DFT results

r2SCAN+rVV10 with HSE06 band edges predicts that a Fd-3m PrPt2(110)/F-43m ScPdSb(110) stack (remark: this method failed a lab check: a barrier's change between two metals on one substrate; 4f levels left out) has a φ_Bn of 0.49 eV and a φ_Bp of -0.09 eV.

r2SCAN+rVV10 gives Cs2AuTaSe4 (space group Fddd) a convex hull distance ΔE_hull of 8 meV atom⁻¹, an E_coh of 4.14 eV atom⁻¹, a density of 5.91 g cm⁻³ and a formation energy with SOC of -1.072 eV atom⁻¹.

r²SCAN gives ε-In2S3 (remark: without LO-TO splitting) a maximum zone-center phonon frequency (no LO-TO splitting) of 341 1/cm. Experimentally, In2S3 (beta, I41/amd) has a highest zone-centre phonon of 368 cm⁻¹ (300 K, Raman).

r²SCAN predicts that Cu4Pt3 (space group No. 146) has an optical reflectivity R at 450 nm of 59 %, an optical reflectivity R at 550 nm of 62 %, an optical reflectivity R at 633 nm of 64 % and an optical reflectivity R at 650 nm of 65 %.

r²SCAN predicts that BaSr2Ag6 (space group P6/mmm) has a D(E_F) of 0.36 per eV per atom.

r2SCAN+U predicts that CaCrO8P2 (space group No. 12) has an effective DOS N_v (T = 300 K) of 4.7e+20 per cm³, a valence-band separation E_v1 − E_v2 within the VBM spin channel of 0.20 eV and a depth of the opposite-spin valence-band top below the VBM of 0.20 eV.

r2SCAN+U gives Li2NiMnTi2O8 (space group C2/m) an electric field gradient (EFG) V_zz at lithium nuclei of 0.033 ×10²¹ V/m², a lithium electric field gradient (EFG) asymmetry parameter of 0.84, a magnitude of C_Q(Li) of 0.032 MHz, a highest Li NQR frequency of 0.018 MHz, an electric field gradient (EFG) V_zz at nickel nuclei of -0.54 ×10²¹ V/m² and a nickel electric field gradient (EFG) asymmetry parameter of 0.35.

HSE06+SOC predicts that mobile holes (h⁺) in HgSe2Zn (space group No. 33) has a (S²σ/τ)_max at room temperature of 5.1 ×10¹⁰ W/(m K² s), a (S²σ/τ)_max at T = 600 K of 15 ×10¹⁰ W/(m K² s) and a (S²σ/τ)_max at T = 900 K of 29 ×10¹⁰ W/(m K² s).